r2SCAN+U predicts that PuCoCsCl6 in C2, No. 5 has a nearest-neighbour bond length d(Co–Cl) of 2.47 Å, a nearest-neighbour bond length d(Pu–Cl) of 2.72 Å and a nearest-neighbour bond length d(Cs–Cl) of 3.49 Å.
r2SCAN+U gives La3Ga2CrO9 in P-3m1 a ⟨q$_{Bader}$⟩(La) of 2.17 e, a ⟨q$_{Bader}$⟩(Ga) of 2.03 e, a ⟨q$_{Bader}$⟩(Cr) of 1.86 e and a ⟨q$_{Bader}$⟩(O) of -1.38 e.
r2SCAN shifted to the HSE06 gap predicts that Ba2IrF8 in C2/m has a theoretical absorption edge offset above E$_g$ of 1.11 eV, a photon energy hν at the 10 per micron onset of direct absorption of 5.62 eV, an optical absorption coefficient for vertical transitions at a wavelength of 589 nm of 0.00 per μm and a photovoltaic efficiency limit of a 0.5 μm film from direct optical transitions of 1.7 %.
r2SCAN+rVV10 shifted to the HSE06 gap gives In$_3$SeF$_7$ in #156 a photon energy hν at the 1 per micron onset of direct absorption of 3.97 eV, a theoretical absorption edge offset above E$_g$ of 0.09 eV, a photon energy hν at the 10 per micron onset of direct absorption of 4.66 eV, an optical absorption coefficient for vertical transitions at a wavelength of 589 nm of 0.00 per μm and a photovoltaic efficiency limit of a 0.5 μm film from direct optical transitions of 0.0 %.
GW (G0W0 from r2SCAN) gives MgGa$_2$SnN$_4$ in #121 a theoretical bandgap energy of 2.51 eV.
r2SCAN and r2SCAN+rVV10 gives Tl4PbI6 in Pbam an ε(0) of 20.2.
r2SCAN gives a (001)-oriented Pb$_3$Bi$_{24}$ThTe$_{20}$Se$_5$S$_3$ surface in #8 a r2SCAN energy change on adsorption of H$_2$O without dissociation of -0.71 eV.
r2SCAN+rVV10 with HSE06 band edges gives the I4$_1$/amd Sn(100)/Pmc2$_1$ AlInN$_2$(100) [wurtzite (11-20)] contact (remark: this method failed a lab check: a barrier's change between two metals on one substrate) a φ$_{Bn}$ of 0.448 eV and a φ$_{Bp}$ of 2.07 eV.
r2SCAN gives Sc4Zr2Sn3C3 in C2/c a 2p-projected electron count per C site in the occupied bands of 3.4 and an occupied C 2p band centre relative to E$_F$ of -2.56 eV.
rigid-ion Morse (force field) gives paraelectric barium aluminum oxide (ε$_{biax}$ = +1.2% in the (0001) plane) a V/N of 15.0 Å3/atom. Experimentally, unstrained BaAl2O4 (P6322) has a volume of 14.88 Å³/atom (diffraction).
r2SCAN predicts that La3NiInS7 in P63 (at 600 K) has a phonon frequency at which cumulative κ$_{lat}$ reaches 50% of the total of 31 cm^-1 and a phonon frequency at which cumulative κ$_{lat}$ reaches 90% of the total of 78 cm^-1.
r2SCAN gives V$_6$RuRh$_5$ in #10 a principal EFG component V$_{zz}$ at the Ru site of -2.66 ×10²¹ V/m², an asymmetry parameter of the electric field gradient at Ru of 0.88, a size of the Ru NMR quadrupolar coupling C$_Q$ of 29.6 MHz and a highest NQR transition frequency for Ru of 7.99 MHz.
r2SCAN predicts that Mg2HfZr3N6 in C2/m has a reflectance difference between polarizations at 555 nm of 6 points.
r2SCAN gives Cd2UWO8 in Cmmm a hole effective mass along the a axis of 0.39 m₀, a hole mass parallel to the c-axis of 9.1 m₀ and a hole effective mass along the b axis of 9.3 m₀.
r2SCAN gives La$_{12}$AlSi$_5$ in #71 a principal EFG component V$_{zz}$ at the Al site of -1.48 ×10²¹ V/m², an asymmetry parameter of the electric field gradient at Al of 0.82, a size of the Al NMR quadrupolar coupling C$_Q$ of 5.24 MHz and a highest NQR transition frequency for Al of 1.43 MHz.
r2SCAN+rVV10 gives the (010) surface of ZnBr2 in Ibam a surface IP of 7.36 eV.
PBEsol predicts that PtNi$_2$Si$_2$ in #127 has a lowest optical phonon frequency at Γ (imaginary shown as negative) of 21.58 cm^-1, a ρ$_{ab}$ (phonon-limited, 300 K) of 27.48 uOhm cm, a phonon resistivity ρ$_{ph}$ parallel to c at T = 300 K of 34.80 uOhm cm, an e-ph coupling constant of 0.192 and an electron MFP at 300 K of 13.25 nm.
SevenNet-0 (machine-learned potential) predicts that TaPd$_2$Ni in #139 has a V/N of 14.6 Å3/atom.
r2SCAN with HSE06 band edges gives interstitial K (K$_{\mathrm{i}}$) in K$_3$(CO$_3$)F in #167 (remark: further charges may be stable) a no-phonon line energy for hole trapping by the defect in charge state 0 of 5.04 eV, a relaxation energy for hole capture in charge state 0 of 2.00 eV, a mean phonon energy ħω for hole capture at q = 0 of 96 meV, a lower bound on the Huang–Rhys factor S for hole capture in charge state 0 of 20.8 and an emission peak energy for radiative hole capture in charge state 0 of 3.04 eV.
r2SCAN+rVV10 gives Cs$_2$NaTl$_3$I$_6$ in #12 an E$_{form}$ of -1.16 eV per atom.
r2SCAN with HSE06 band edges gives Sn replacing Bi (Sn$_{\mathrm{Bi}}$) in low-temperature monoclinic bismuth orthophosphate (under the most favorable growth conditions for the defect) a defect formation energy ΔH$_D$,q (q = 0, E$_F$ = E$_V$) of 1.59 eV and a defect formation energy ΔH$_D$,q (q = -1, E$_F$ = E$_V$) of 3.80 eV.
r2SCAN+rVV10 predicts that P-62m TaN(10-11)/I4/mmm BaO$_2$(001) has a shortest nearest-neighbor distance across the interface of 1.94 Å and an interfacial dipole shift of -0.47 eV.
HSE06 predicts that a neutral vacancy on the Ta sublattice (V$_{\mathrm{Ta}}$) (site 3 of 4) in TiTa$_4$NbC$_6$ in #156 (48-atom host supercell, chemical potentials taken from the elemental phases) (remark: doubtful: it includes the strain energy of another functional's geometry) has a defect formation energy of 4.37 eV.
r2SCAN+rVV10 gives C$_2$H$_{10}$Ga$_2$Ge$_4$N$_2$O$_{12}$ in #2 a 4p-projected electron count per Ga site in the occupied bands of 0.8, a band center ε_4p − E$_{VBM}$ of occupied Ga states of -2.84 eV, a 4s-projected electron count per Ge site in the occupied bands of 0.5, a band center ε_4s − E$_{VBM}$ of occupied Ge states of -6.82 eV, a 4p-projected electron count per Ge site in the occupied bands of 1.0 and a band center ε_4p − E$_{VBM}$ of occupied Ge states of -3.52 eV.